First-principles data

Q: What does HSE06+D3 give for monoclinic C₂H₆Zn in P2₁/c, No. 14 (at 1 GPa)?
A: The minimum optical phonon frequency ω_min at the Γ point (imaginary modes negative) is 59.04 cm^-1.

Q: What does r2SCAN give for Ba7H12Cl2 in P-6?
A: The E_f is -1.0 eV atom⁻¹.

Q: What does HSE06 + spin-orbit coupling give for electrons in AgCNH2S2 in I-42d?
A: The S (300 K, doping 1e+18 cm⁻³) is -508 μV K⁻¹, the S (300 K, doping 1e+19 cm⁻³) is -312 μV K⁻¹, the S (300 K, doping 1e+20 cm⁻³) is -136 μV K⁻¹ and the S (300 K, doping 1e+21 cm⁻³) is -31 μV K⁻¹.

Task: estimate the r2SCAN result for hexagonal cobalt(II) selenide.
Answer: μ_0M_s 0.53 T and DOS spin polarization at EF 6 %

Q: What does r2SCAN give for Au5Zn6 in Immm?
A: The real part of the dielectric constant at a wavelength of 633 nm is -17 and the imaginary part of the dielectric constant at a wavelength of 633 nm is 12.

Q: What does r2SCAN give for orthorhombic Sc₄BCl₆ in Pbam, No. 55 (at 300 K) (remark: metallic, and in good metals electrons carry most of the heat; the lattice part leaves out scattering by electrons, so may be too high)?
A: The a-axis phonon thermal conductivity κph is 2.1 W m⁻¹ K⁻¹, the lattice contribution to the b-axis thermal conductivity is 2.2 W m⁻¹ K⁻¹ and the lattice thermal conductivity along the c axis is 9.6 W m⁻¹ K⁻¹.

Q: What does PET-OMat-S+D3(BJ) (machine-learned potential) give for C17H22B10 in P-1 (at 2 GPa)?
A: The mean atomic volume is 8 Å3/atom.
Experiment gives C17H22B10 (P-1) at ambient pressure a volume of 9.63 Å³/atom (293 K, diffraction).

Task: estimate the HSE06 result for MgZnO2 in P3m1 (-3% uniaxial strain along [11-20]).
Answer: calculated band gap Eg 3.5 eV
In the lab, MgZnO2 (alloy, P63mc) shows a band gap of 4.5 eV (film).

Q: What does r2SCAN give for monoclinic Ag₅In₂F₁₂ in C2/m, No. 12?
A: The net magnetization is 0.1 μ_B/atom.

Task: estimate the r2SCAN result for VNiCuZn in P4mm.
Answer: ⟨q_Bader⟩(V) 0.81 e, ⟨q_Bader⟩(Ni) -0.55 e, ⟨q_Bader⟩(Cu) -0.42 e and ⟨q_Bader⟩(Zn) 0.16 e

Q: What does r2SCAN give for hexagonal NaCu₂Al₃ in P6/mmm, No. 191?
A: The ρ is 3.82 g/cc, the decomposition energy (negative if stable) is 117 meV/atom, the energy of cohesion is 3.34 eV atom⁻¹ and the density of states at the Fermi level is 0.38 per eV per atom.

Q: What does r2SCAN give for triclinic strontium pyroborate in P-1, No. 2?
A: The stiffness coefficient c24 is 1.0 GPa, the stiffness coefficient c25 is 3.0 GPa, the stiffness coefficient c26 is -33.4 GPa, the stiffness coefficient c34 is 16.0 GPa, the stiffness coefficient c35 is 15.3 GPa and the stiffness coefficient c36 is -5.4 GPa.

Task: estimate the r2SCAN+U result for monoclinic LiMn₂F₆ in C2, No. 5.
Answer: main component Vzz of the EFG tensor at Li 0.144 ×10²¹ V/m², EFG asymmetry parameter η at the Li site 0.15, magnitude of the Li quadrupole coupling constant 0.139 MHz and frequency of the uppermost Li NQR line 0.070 MHz

Task: estimate the r2SCAN result for orthorhombic Y₂Ni₃P in Fmmm, No. 69.
Answer: ⟨q_Bader⟩(Y) 1.73 e, ⟨q_Bader⟩(Ni) -0.76 e and ⟨q_Bader⟩(P) -1.18 e

Task: estimate the r2SCAN result for Sr2Cu12Zn5 in R-3m.
Answer: ε2 at 0.5 eV excluding the intraband (Drude) term 136, ε2 at 0.75 eV excluding the intraband (Drude) term 76, ε2 at 1 eV excluding the intraband (Drude) term 41, ε2 at 1.25 eV excluding the intraband (Drude) term 29, ε2 at 1.5 eV excluding the intraband (Drude) term 18 and ε2 at 2 eV excluding the intraband (Drude) term 8.1

Task: estimate the r2SCAN + spin-orbit coupling result for holes in arsenopyrite-type RuSbTe in P2₁/c, No. 14 (remark: The undoped crystal's own electrons and holes change the coefficient by 10 μV/K or more up to 10¹⁸ per cm³ at 600 K and up to 10¹⁹ at 900 K, and the second set's often at heavier doping and lower temperature too. Those values hang on the gap, and on giving electrons and holes the same relaxation time. r2SCAN usually makes a gap too narrow. HSE06 gives these bands a gap of 1.05 eV).
Answer: peak thermoelectric power factor per relaxation time at room temperature for a thermopower magnitude of 100 μV/K or more 6.7 ×10¹⁰ W/(m K² s)

Q: What does r2SCAN give for the (100) surface of Ba3Al2Ge2 in Immm (6.5 Å film)?
A: The density of states N(E) averaged over approximately EF ± 0.2 eV is 0.628 states/eV per atom.

Task: estimate the r2SCAN+rVV10 result for the W(110)/PtSe₂ monolayer junction (remark: the sheet didn't stay whole).
Answer: unrelaxed W_sep 2.099 J/m², vertical distance between the monolayer and the surface 2.332 Å, WF of the contact 4.979 eV and vacuum level change (sheet-covered minus bare surface) 0.026 eV

Task: estimate the HSE06+BSE result for C4H12F4O2Te2Ge2 in P-1 (at 4.5 GPa).
Answer: binding energy of the lowest zero-momentum exciton 0.727 eV, excitation energy of the lowest-lying bright excitonic state 3.601 eV and RI at 589 nm (incl. excitons) 2.112

Q: What does r2SCAN+U give for monoclinic SrVO₃ in P2₁/m, No. 11?
A: The root-mean-square displacement of Sr along one axis at 298 K is 0.091 Å, the root-mean-square displacement of V along one axis at 298 K is 0.076 Å and the root-mean-square displacement of O along one axis at 298 K is 0.098 Å.

Task: estimate the r2SCAN result for monoclinic copper oxyselenite (at 600 K).
Answer: cubic-to-harmonic force ratio in percent at classical thermal displacements 25, percentage contribution of four-phonon processes to the scattering of heat-carrying phonons 16 and 100 × κC/(κP + κC) 24

Task: estimate the r2SCAN+U result for SmCrO3 in Pnma (at 600 K).
Answer: median free path of the heat carriers 42 nm, median group velocity vg of the heat carriers 3.2 km/s and median τ of heat-carrying phonons 11 ps

Task: estimate the r2SCAN result for TaRuRhIr in Pmmm.
Answer: magnitude of the Ta quadrupole coupling constant 204 MHz and frequency of the uppermost Ta NQR line 40.1 MHz

Q: What does r2SCAN give for monoclinic CaGeIrO₅ in C2/c, No. 15?
A: The shortest Ge–O bond length is 1.75 Å, the shortest Ir–O bond length is 1.91 Å and the shortest Ca–O bond length is 2.30 Å.